* NdO2Rb (R-3m, no. 166): self-consistent phonons (a learned potential corrected by PBEsol, on DFT's structure as the potential relaxed it when warm) vibrational free energy at 300 K by SCPH in a potential corrected to PBEsol -6.6 meV per atom, volume at 300 K by SCPH in a potential corrected to PBEsol 18.73 Å³ per atom, anharmonicity σ at 300 K by SCPH as relaxed by a learned potential corrected to PBEsol 0.26; vs measured: volume = 18.70 Å³/atom (diffraction)